Computed values

When CBr$_4$N$_2$S$_3$ (Pna2$_1$) (at 1 GPa) is calculated with TASK (remark: doubtful), the electron band mass is 5.73 m_e.

We ran r²SCAN+rVV10 on Nd$_2$Br$_3$ (C2/m) and found that its electron band mass is 1.40 m_e.

When Sc$_2$Si$_4$O$_{11}$ (P$\bar{1}$) (+1.6% uniaxial strain along [100], other dimensions held) is calculated with r²SCAN+rVV10, the electron band mass is 1.29 m_e.

When Rb$_3$InP$_2$ (Ibam) is calculated with r²SCAN+D4+SOC, the electron band mass is 0.19 m_e.

We ran r²SCAN+rVV10 on Cs2RbHoCl6 (P21/c) and found that its electron band mass is 2.40 m_e.

When C4H3N3 (Pc) (+3% uniaxial strain along [001]) is calculated with DFT (LDA) (remark: doubtful), the electron band mass is 3.40 m_e.

When magnesium formate dihydrate (Pbca) is calculated with r²SCAN+rVV10, the electron band mass is 4.50 m_e.

We ran DFT (r2SCAN) on ordered CdS$_{0.6}$Te$_{0.4}$ (I$\bar{4}$m2) and found that its electron band mass is 0.11 m_e.

When NaF$_2$ (Immm) is calculated with DFT (r2SCAN), the electron band mass is 3.10 m_e.

When calcium pyrotantalate (C2/m) is calculated with DFT (r2SCAN), the electron band mass is 4.70 m_e.

When La$_6$Ti$_2$O$_5$S$_8$ (P2$_1$/m) is calculated with DFT (r2SCAN), the electron band mass is 3.20 m_e.

In experiments on CuInS2 (I-42d), the electron mass is 0.16 m_e. When roquesite (copper indium sulfide) is calculated with DFT (r2SCAN), the electron band mass is 0.10 m_e.

We ran DFT (r2SCAN) on SrBe2(PO4)2 (P21/c) and found that its electron band mass is 0.54 m_e.

When CsBa$_2$UO$_5$ (Immm) is calculated with r²SCAN+U, the electron band mass is 1.40 m_e.

We ran DFT (r2SCAN) on Ga2SeSTe (Cc, no. 9) and found that its electron band mass is 0.41 m_e.

We ran DFT (r2SCAN) on LiTaOsSn (F$\bar{4}$3m) and found that its electron band mass is 0.45 m_e.

When Bi$_2$InO$_4$Cl (P4/mmm) is calculated with DFT (r2SCAN), the electron band mass is 0.29 m_e.

We ran r²SCAN+rVV10 on NH4BeCl3 (P1) and found that its electron band mass is 0.47 m_e.

When KTeO2Br (P21/m) is calculated with DFT (r2SCAN), the electron band mass is 1.10 m_e.

We ran r²SCAN+rVV10 on Tl2AgU2Te6 (C2/m) and found that its electron band mass is 1.10 m_e.

We ran r²SCAN+rVV10 on ordered Cd$_{0.5}$Zn$_{0.5}$Te (I$\bar{4}$2d) and found that its electron band mass is 0.11 m_e.

We ran r²SCAN+D3(BJ) on Sr3Bi2S4Te2 (R-3m) and found that its electron band mass is 0.22 m_e.

When K$_2$NdAcO$_4$ (P2/m) is calculated with DFT (r2SCAN), the electron band mass is 0.73 m_e.

We ran DFT (r2SCAN) on Cs2Na2HgSb2 (R-3m) and found that its electron band mass is 0.29 m_e.

We ran DFT (r2SCAN) on sodium monophosphide (P2$_1$2$_1$2$_1$) and found that its electron band mass is 0.50 m_e.

When CH$_3$Br (P2$_1$/c) is calculated with DFT (LDA), the electron band mass is 1.15 m_e.

When Li$_3$Eu$_2$NbN$_4$ (C2/c) is calculated with DFT (r2SCAN), the electron band mass is 1.00 m_e.

When C$_{14}$H$_{32}$CaN$_{10}$O$_{16}$ (P$\bar{1}$) is calculated with r²SCAN+rVV10, the electron band mass is 8.00 m_e.

As measured, Kr (Fm-3m) has an electron mass of 0.5 m_e (solid, from Wannier series of methyl iodide impurity, impurity absorption spectra). We ran rVV10 on face-centered cubic krypton and found that its electron band mass is 0.43 m_e.

We ran WC on Ta$_2$MoO$_8$ (Cmm2) (remark: doubtful) and found that its electron band mass is 3.04 m_e.

When hematophanite-type Pb$_4$Fe$_3$O$_8$Br is calculated with r²SCAN+U, the electron band mass is 1.90 m_e.

When ordered Hf$_{0.5}$Zr$_{0.5}$Mo$_2$O$_8$ (C2) is calculated with DFT (r2SCAN), the electron band mass is 1.63 m_e.